Calculations on AgAlSiTeSe₃ (P1, No. 1) with DFT-LDA yield an average volume per atom of 24.3 A^3/atom.

With r2SCAN+rVV10, we obtain for P6₃/mmc MoS₂(0001) on top of Fm3̄m CaTe(100) a work of separation W_sep of 0.32 J m-2, a shortest film–substrate distance of 3.49 Å and an interface dipole Δ of 0.15 eV.

Calculations on TlIn₂H₃F₆ (C2/m, No. 12) with r2SCAN meta-GGA yield a Γ-point frequency of the computational cell's topmost phonon branch of 1231 1/cm.

Calculations on the (010) face of GdFeO3-type BiMnO₃ (outermost layer O, subsurface Mn) with r2SCAN meta-GGA yield an E_vac − EF of 4.42 eV.

Calculations on Heusler TiNi₂Ga with SevenNet-l3i5 (machine-learned potential) yield a formation energy of -0.57 eV per atom. Measurements on TiNi2Ga (Fm-3m) find a formation enthalpy of -170 kJ/mol (by high-temperature direct reaction calorimetry).

Calculations on a v_O center in SiO₂ glass (mean across sites) with HSE06 hybrid DFT (remark: this method failed its lab check; a learned potential made the glass; HSE06 spreads holes too much in silica) yield a (+2/0) level relative to the valence band maximum of 2.56 eV, a (+2/0) level's depth below the conduction band minimum of 4.93 eV, a (0/-2) level relative to the valence band maximum of 7.30 eV and a (0/-2) level's depth below the conduction band minimum of 0.19 eV.

Calculations on BiZrO₄ (P1̄, No. 2) (at T = 300 K) with r2SCAN meta-GGA yield a 50% thermal conductivity accumulation frequency of 46 1/cm and a 90% thermal conductivity accumulation frequency of 230 1/cm.

Calculations on YTe (P6̄m2, No. 187) with r2SCAN+rVV10 yield a total DOS at the Fermi energy calculated with SOC of 0.29 per eV per atom.

Calculations on Ni₅Ge₂ (Cccm, No. 66) with r2SCAN meta-GGA yield a g(EF) of 0.65 per eV per atom.

Calculations on NdPd₂Sn₂ (I4/mmm, No. 139) (uniaxial strain ε = -1% along [100]) with HSEsol (remark: doubtful) yield an average DOS within approximately ±0.2 eV of the Fermi level of 0.442 states/eV per atom and a spin polarization near EF of -5.18 %.

Calculations on YMnCrO6 (P-31c) with r2SCAN+U and HSE06 (remark: has imaginary modes) yield an optical permittivity ε_opt of 6.48, a refractive index n of 2.55, a Δn of 0.550, a sub-bandgap reflectance of 0.190, an electronic polarizability of 15.6 Å³ per formula unit and a highest LO frequency of the IR-active modes of 752 1/cm.

Calculations on Cu₄Hg₂Ge₂Te₇S (P1, No. 1) with HSE06 hybrid DFT yield a computed E_gap of 0.40 eV.

Calculations on C₂₀H₃₀N₁₀P₂PtS₂ (P1̄, No. 2) with r2SCAN+rVV10 yield a band-gap shift per unit pressure of -67.9 meV/GPa, a computed derivative of the band gap with respect to ln V of 0.93 eV, a computed change in the smallest direct energy gap per unit volumetric strain of 0.79 eV and a bulk modulus B of 13.8 GPa.

With HSE06 hybrid DFT, we obtain for a Fe_Be (q = 0) center (12-fold site) in Be₁₂Fe (I4/mmm, No. 139) (52-site supercell) an average DOS within approximately ±0.4 eV of the Fermi level of 0.142 states/eV per atom, a spin polarization near EF of -13.65 %, a total spin magnetic moment of the cell of 10.39 Bohr magnetons and a maximum atom-resolved spin moment of 2.903 Bohr magnetons.

Calculations on CaLaNi₁₀ (Pmmm, No. 47) with r2SCAN meta-GGA yield a bulk resistivity times mean free path along the axis where the product is largest of 15.4 ×10⁻¹⁶ Ω m² and a current spin polarization of 15 %.

With r2SCAN meta-GGA, we obtain for Ti₅Si₂O (C2/m, No. 12) (remark: the magnetic order is undecided) a magnetization M of 0.00 Bohr magnetons per atom.

With r2SCAN+rVV10, we obtain for C₁₄H₁₈I₂N₂ (P2₁/c, No. 14) a ⟨q_Bader⟩(C) of 0.19 e, a ⟨q_Bader⟩(H) of 0.09 e, a ⟨q_Bader⟩(N) of -1.34 e and a ⟨q_Bader⟩(I) of -0.73 e.

With r2SCAN + spin-orbit coupling, we obtain for CrTaO₄ (Cmmm, No. 65) an orbital contribution to the Cr magnetic moment with spins oriented along the c axis of -0.034 Bohr magnetons.

Calculations on WS3 (Pbcn) with r2SCAN+D3(BJ) yield an average volume per atom of 23.9 A^3/atom.

With r2SCAN meta-GGA, we obtain for LaPdAlSi₂ (I4̄m2, No. 119) a partial DOS of La 5d states at EF per eV and La atom of 0.30, a partial DOS of La 4f states at EF per eV and La atom of 0.13, a partial DOS of Pd 4d states at EF per eV and Pd atom of 0.14, a partial DOS of Al 3p states at EF per eV and Al atom of 0.076 and a partial DOS of Si 3p states at EF per eV and Si atom of 0.19.

With r2SCAN+rVV10, we obtain for C₁₆H₁₂O₂ (P2₁, No. 4) a formation energy of -0.11 eV per atom.

With r2SCAN+U, we obtain for La₃Ti₄O₁₂ (Amm2, No. 38) a ⟨q_Bader⟩(La) of 2.15 e, a ⟨q_Bader⟩(Ti) of 2.31 e and a ⟨q_Bader⟩(O) of -1.31 e.

Calculations on La₈Sc₈SbAsSe₂₀Br₂ (P1, No. 1) with r2SCAN meta-GGA yield a ρ_calc of 5.35 g cm⁻³, a ΔE vs. competing phases of 49 meV per atom and a cohesive energy of 5.13 eV per atom.

Calculations on TiFeNiAl (F4̄3m, No. 216) with PET-OMat-S (machine-learned potential) yield an aggregate compressional wave velocity VP of 6.241 km s⁻¹, an aggregate shear-wave velocity VS of 3.044 km s⁻¹ and an elastic-constant Debye temperature TD of 438.4 K.

Calculations on a Cl_O center in yavapaiite-type BaHf(PO₄)₂ (Wyckoff position 4i (0.31, 0, 0.9), at the chemical potential limit that most favours the defect) with r2SCAN with HSE06 band edges yield a ΔHf (EF = E_VBM + Eg/2) of 1.07 eV.

Calculations on Zr₅Zn₂Bi (I4/mcm, No. 140) with r2SCAN meta-GGA yield a nearest-neighbour spacing d(Zn–Zn) of 2.68 Å, a minimum Zr–Zn interatomic distance of 2.84 Å and a minimum Zr–Bi interatomic distance of 3.05 Å.

Calculations on Pnma LaYO₃(100) on top of Fm3̄m VN(100) with r2SCAN+rVV10 (remark: this method missed its lab check) yield a film material's bulk static relative permittivity normal to the interface of 27.6 and a bulk high-frequency dielectric constant of the film material along the film normal of 4.32.

Calculations on La₄Y₃ScTe₈ (R3̄m, No. 166) with r2SCAN+rVV10 (remark: metallic, and in good metals electrons carry most of the heat) yield a ratio of bulk to shear moduli (K/G) of 2.56, a vl of 3.91 km s⁻¹, a transverse sound velocity of 1.98 km s⁻¹, a mean sound velocity vm of 2.22 km s⁻¹, a TD of 211 K and a minimal lattice thermal conductivity (k_min) of 0.45 W m-1 K-1.

With r2SCAN meta-GGA, we obtain for YPd₂Cu₂Ag (Imm2, No. 44) a modulus of rigidity (G) of 52.7 GPa, an elastic modulus (E) of 139 GPa, a ν of 0.32, a ρ_calc of 9.19 g cm⁻³, a bulk modulus B of 131 GPa and a universal elastic anisotropy index of 0.18.

Calculations on CeGeOSe2 (P21/m) with r2SCAN meta-GGA yield a ⟨q_Bader⟩(Ce) of 2.13 e, a ⟨q_Bader⟩(Ge) of 0.78 e, a ⟨q_Bader⟩(O) of -1.26 e and a ⟨q_Bader⟩(Se) of -0.82 e.

Calculations on HfTiNi4Al2 (P4/mmm) with r2SCAN meta-GGA yield a bulk resistivity times mean free path along the axis where the product is largest of 10.4 ×10⁻¹⁶ Ω m².

With r2SCAN meta-GGA, we obtain for Ca₂Cu₂Si₃ (Cmcm, No. 63) an average atomic basin volume of calcium from Bader analysis of 13.0 Å^3, an average atomic basin volume of copper from Bader analysis of 15.7 Å^3 and an average atomic basin volume of silicon from Bader analysis of 22.5 Å^3.